First-principles data

1. HfMoB2 [Amm2]: r2SCAN meta-GGA density 10.78 g cm⁻³, E_hull (compound itself excluded from the hull) 43 meV per atom, crystal binding energy relative to isolated atoms 6.86 eV/atom, density of states at the Fermi energy 0.12 per eV per atom
2. Pt [Fm-3m], 1.5 GPa: GFN1-xTB (tight binding) volume per atom 17.2 A^3/atom; vs lab value: Pt (Fm-3m) at ambient pressure: volume = 15.08 Å³/atom (diffraction)
3. BiAlO3 [Cmcm]: HSE06 hybrid DFT high-frequency dielectric constant 5.18, lowest Γ-point optical vibrational wavenumber -194 cm-1, top of the phonon spectrum at Γ with the LO–TO correction applied 801 cm-1
4. Au9Na11 [R-3m]: r2SCAN meta-GGA density 7.83 g cm⁻³, crystal binding energy relative to isolated atoms 2.44 eV/atom, density of states at the Fermi energy 0.29 per eV per atom
5. Cs5H23 [P3]: r2SCAN meta-GGA density 1.88 g cm⁻³, E_hull (compound itself excluded from the hull) 25 meV per atom, crystal binding energy relative to isolated atoms 2.11 eV/atom
6. half-Heusler ZnLiP: DFT (PBEsol) (remark: without LO-TO splitting) ω_max(Γ) 379 cm-1; vs lab value: highest zone-centre phonon = 363 cm⁻¹ (Raman scattering)
7. CsLuF4 [Cmcm], gap: HSE06, wavelength: 589, thickness: 500: an independent-particle absorption spectrum (r2SCAN, shifted to HSE06's gap) calculated absorption onset relative to the band gap 0.23 eV, polarization-dependent absorption edge shift 0.05 eV, abs. coeff. (589 nm) 0.00 per μm, photovoltaic efficiency limit for an absorber thickness of 500 nm 0.0 %, refractive index n (λ = 589 nm) 1.45, birefringence at a wavelength of 589 nm 0.015
8. B2 AlRh, 6 GPa: DFT (PBEsol) lattice parameter along the a axis 2.946 Å, density 8.436 g cm⁻³, mean distance to the closest neighbouring atom 2.551 Å, shortest Rh–neighbor distance in the first coordination shell 2.551 Å, longest center-to-vertex distance in the Rh coordination polyhedron 2.551 Å, relative change in volume ΔV/V0 -2.619 %; vs lab value: AlRh (B2, Pm-3m) at ambient pressure: a = 2.981 Å; AlRh (Pm-3m) at ambient pressure: density = 8.1 g/cm³ (X-ray)